Calculated properties

Q: What does r2SCAN + spin-orbit coupling give for C16H15FN2O4 (P-1)?
A: The VB spin splitting is 0.00 meV, the valence-band spin-splitting coefficient α is 0.00 eV Å, the conduction-band spin splitting is 0.00 meV and the spin-splitting parameter α of the conduction band is 0.00 eV Å.

Q: What does r2SCAN give for orthorhombic Ba3Ga8Pt3 (Immm)?
A: The ΔH_f is -0.65 eV/atom.

Task: estimate the vdW-DF-cx result for TiRu2MoN4 (P3m1).
Answer: D(E) averaged from about 0.2 eV below to about 0.2 eV above E_F 0.727 states/eV per atom

Q: What does PBEsol give for hexagonal Ag6TiY2 (P6/mmm)?
A: The theoretical density is 8.421 g cm⁻³, the average nearest-neighbor distance is 2.781 Å, the lattice constant a is 8.154 Å, the c is 2.989 Å and the average nearest-neighbor distance at the 11-coordinate Ag site is 2.977 Å.

Task: estimate the r2SCAN+U result for triclinic AsCu2O4 (P-1).
Answer: number of electrons in occupied 2p states per O atom 5.0 and VBM-referenced center of mass of the occupied O 2p partial DOS -4.48 eV

Q: What does r2SCAN give for tetragonal As2CuLa2O2Zn (P-4m2) (at 600 K)?
A: The median velocity of phonons carrying heat along the worst-conducting direction is 1.7 km s⁻¹ and the median lifetime of the phonons responsible for heat conduction along the hardest heat-flow direction is 12 ps.

Task: estimate the r2SCAN result for a neutral Mg vacancy in SrMgPd (Pnma) (Mg-rich).
Answer: unrelaxed formation energy E_f 1.50 eV and change in total magnetic moment 0.0 μ_B

Task: estimate the r2SCAN+U result for monoclinic Ca2FeO6Pd (C2/m).
Answer: elastic constant C11 259 GPa, elastic constant C12 85.7 GPa, elastic constant C13 130 GPa, elastic constant C22 234 GPa, elastic constant C23 121 GPa and elastic constant C33 269 GPa

Task: estimate the HSE06 result for trigonal Ba3Fe2GdO9 (P3m1).
Answer: maximum absolute local magnetic moment on Gd (atomic-sphere integration) 6.83 μ_B, maximum absolute local magnetic moment on Fe (atomic-sphere integration) 3.86 μ_B and maximum absolute local magnetic moment on O (atomic-sphere integration) 0.12 μ_B

Task: estimate the r2SCAN result for hexagonal BaIn2Pt3 (P6/mmm) (remark: metallic, and in good metals electrons carry most of the heat).
Answer: bulk-to-shear modulus ratio 2.21, compressional wave velocity 3.83 km s⁻¹, shear wave velocity 2.04 km s⁻¹, mean sound velocity v_m 2.28 km s⁻¹, Debye temperature (Θ_D) 243 K and amorphous limit of the lattice thermal conductivity 0.57 W/m-K

Task: estimate the r2SCAN result for orthorhombic CoGa3Ti4 (Pmm2).
Answer: plasma frequency ω_p 2.80 eV, root-mean-square Fermi velocity 2.61 ×10⁵ m/s, product of electrical resistivity ρ and carrier mean free path λ 18.5 ×10⁻¹⁶ Ω m², lowest Drude plasma frequency 1.04 eV, maximum plasma frequency 4.30 eV and resistivity × MFP along the best axis 8.69 ×10⁻¹⁶ Ω m²

Task: estimate the MACE-MPA-0 (machine-learned potential) result for trigonal BaIrO6Pt (P312) (+0.5% biaxial strain in the (0001) plane).
Answer: E_strain 0.438 meV atom⁻¹ and mean biaxial stress (tension positive) 0.879 GPa

Q: What does r2SCAN give for hexagonal AsHfSbTi (P63mc)?
A: The bare conduction-electron plasma energy E_p is 2.28 eV, the lowest bare plasma energy over all polarisations is 1.99 eV, the lowest plasmon frequency is 18.49 eV, the opaque-surface solar absorptance α_sol is 48 %, the visible light transmittance of a 10 nm film is 26 % and the energy width ΔE of the hyperbolic window is 0.00 eV.

Task: estimate the r2SCAN+U+rVV10 result for KLiVCl6 (C2).
Answer: density of states effective mass for electrons 7.5 m0, effective density of states at the conduction band edge at 300 K 5.1e+20 cm⁻³, energy separation to the next conduction band of the same spin 0.03 eV, energy of the opposite-spin conduction band minimum above the CBM 0.84 eV, effective mass of holes 5.6 m0 and m*_DOS,h 5.5 m0

Q: What does r2SCAN give for orthorhombic Au5Zn (Cmmm)?
A: The ε_1 at 633 nm is -14 and the dielectric loss factor ε″ at 633 nm wavelength is 5.7.

Task: estimate the HSE06 + spin-orbit coupling result for mobile holes (h⁺) in orthorhombic O7SbY3 (Cmcm).
Answer: peak thermoelectric power factor per relaxation time at 300 K 6.4 ×10¹⁰ W/(m K² s), peak thermoelectric power factor per relaxation time at 600 K 16 ×10¹⁰ W/(m K² s) and peak thermoelectric power factor per relaxation time at 900 K 22 ×10¹⁰ W/(m K² s)

Q: What does PBEsol give for monoclinic scandium vanadate (P2/c) (at 12 GPa) (remark: without LO-TO splitting)?
A: The highest-frequency Γ mode without LO–TO splitting is 884 1/cm.
In the lab, ScVO4 (I41/a) at ambient pressure shows a highest zone-centre phonon of 826.1 cm⁻¹ (powder, Raman).

Q: What does r2SCAN give for RbGd3F10 (P63mc) (at 300 K)?
A: The cubic anharmonic force as a percentage of the harmonic force at classical thermal displacements is 18, the four-phonon percentage of the total scattering rate of heat-carrying phonons is 14 and the coherence contribution to lattice thermal conductivity in percent is 29.

Task: estimate the r2SCAN result for a neutral vanadium antisite on the Ag site (site 1 of 2) in tetragonal Ag3Pd12V (P4/mmm) (32-atom cell, from the pure elements) (remark: doubtful: the cells may be in different spin or electronic states, so their differences needn't come from the stated change).
Answer: ΔE_f -1.04 eV

Task: estimate the r2SCAN+rVV10 result for NiSb (10-11) (P63/mmc) on a LaAsTe (001) (Pnma) substrate (remark: this method failed a lab check: work of separation).
Answer: work of separation (WoS) 1.39 J m⁻²

Task: estimate the PET-OMat-S (machine-learned potential) result for orthorhombic MnZn5 (Cmmm).
Answer: minimum optical phonon frequency ω_min at the Γ point (imaginary modes negative) 105.8 1/cm

Task: estimate the r2SCAN result for cubic AlNbV2 (Fm-3m).
Answer: magnetic moment per atom 0.00 Bohr magnetons per atom

Q: What does r2SCAN give for monoclinic Ag3BiF7 (Cm)?
A: The ⟨q_Bader⟩(Ag) is 0.97 e, the ⟨q_Bader⟩(Bi) is 2.23 e and the ⟨q_Bader⟩(F) is -0.73 e.

Task: estimate the PBEsol result for Nb3Ru4Mo (P4/mmm) (on the lattice of Nb3W4Mo).
Answer: calculated bandgap energy 0.00 eV